* hexagonal Al3Pu in P6_3/mmc, no. 194: DFT-r2SCAN net moment 0.00 μB per atom
* (100) Fe2Ni2Pd surface in P4/mbm, no. 127, 13.5 Å thick layer: TASK net moment 1.65 μB per atom
* CrMo2Ta in P4mm, no. 99: DFT-r2SCAN net moment 0.00 μB per atom
* Co6GeLa12 in Im-3, no. 204: DFT-r2SCAN net moment 0.03 μB per atom
* Fe4Pt2Rh3 in C2/m, no. 12: DFT-r2SCAN net moment 1.83 μB per atom
* CrHO5P in P-1, no. 2: r2SCAN+U net moment 0.25 μB per atom
* GeLi3MgP3 in Cc, no. 9: r2SCANh net moment 0.00 μB per atom
* L10 FeNi in P4/mmm, no. 123: GAM (remark: not the ground state) net moment 0.00 μB per atom [experiment: Fe0.5Ni0.5 (alloy, Fm-3m): saturation moment per atom 1.65 μB (magnetisation)]
* Fe2InB2 in Cmmm, on the lattice of Fe2AlB2: DFT-HSE06 net moment 0.66 μB per atom
* FeGaRh2 in Fm-3m, no. 225: DFT-r2SCAN net moment 1.12 μB per atom
* CaLa2Se4 in Fd-3m, no. 227: r2SCAN+rVV10 net moment 0.00 μB per atom
* CeO4Ra2 in I4/mmm, no. 139: DFT-r2SCAN net moment 0.00 μB per atom
* RuP4 in C2221: DFT-r2SCAN net moment 0.00 μB per atom
* Al4Fe5Nb in P4/mmm, no. 123: DFT-r2SCAN net moment 0.00 μB per atom
* LaMnSi in P4/nmm, no. 129: DFT-PBEsol net moment 0.59 μB per atom [experiment: saturation moment per atom 0.08 μB (PbFCl type)]
* chromium diselenide in P-3m1, no. 164: r2SCAN+rVV10 net moment 0.77 μB per atom
* Fe6IrW in P4/mmm, no. 123: OFR2 net moment 1.74 μB per atom
* NiPt8 in I4/mmm, no. 139: DFT-PBEsol net moment 0.22 μB per atom
* MoO4Tl in Cmmm, no. 65: HSEsol net moment 0.17 μB per atom
* chalcopyrite copper aluminum sulfide: DFT-HSE06 net moment 0.00 μB per atom
* Ba3O20Si4TeZn6 in C2/m, no. 12: DFT-r2SCAN net moment 0.00 μB per atom
* Cs2LiSb2Ti in Ibam, no. 72: r2SCAN+rVV10 net moment 0.00 μB per atom
* La3ErO6 in R-3: DFT-r2SCAN (remark: 4f moments left out) net moment 0.00 μB per atom
* Co4PtRh3 in R3m: DFT-PBEsol net moment 0.95 μB per atom